Simulation summary

Compound	Symmetry	System	Theory	Remark	Result	experiment
Zr₂GeN₄	Pnma, #62	-	hybrid DFT (HSE06)	-	computed VBM–CBM gap 2.84 eV	-
HoMoB₄	Pbam, #55	point defect v_Mo	r²SCAN with HSE06 band edges	further charges may be stable; 4f levels left out	trap level E_t − E_v (−/2−) 0.10 eV; trap depth E_c − E_t (−/2−) 0.41 eV	-
BeZnSe2	Pna21	at 6 GPa	B1WC	-	computed minimum direct band gap 3.905 eV	-
TaMn2Pt	P4/mmm	-	DFT (r2SCAN)	-	D(E_F) with spin-orbit interaction 0.48 per eV per atom; cohesion energy calculated with SO coupling 5.16 eV atom⁻¹	-
CsErZnTe₃	Cmcm, #63	-	r²SCAN0	-	a-axis length 4.388 angstrom; unit-cell edge length b 17.073 angstrom; c lattice constant 11.614 angstrom	a = 4.36, b = 16.706, c = 11.534 Å (153 K, diffraction, on the paper's own axes)
Au₃Cd	I4/mmm, #139	uniaxial strain ∥ [110]: +2%, transverse dimensions constant	DFT-LDA	-	computed VBM–CBM gap 0.00 eV	-
NaMnZr₂F₁₁	C2/m, #12	-	r²SCAN+U	-	number of electrons in occupied 3d states per Mn atom 5.1; occupied Mn 3d band centre relative to the VBM -1.33 eV; number of electrons in occupied 4d states per Zr atom 1.5; occupied Zr 4d band centre relative to the VBM -5.28 eV; number of electrons in occupied 2p states per F atom 5.6; occupied F 2p band centre relative to the VBM -4.13 eV	-
SrAu2SiTe4	I222	-	r²SCAN+rVV10	-	ρ_calc 6.80 g/cm^3	-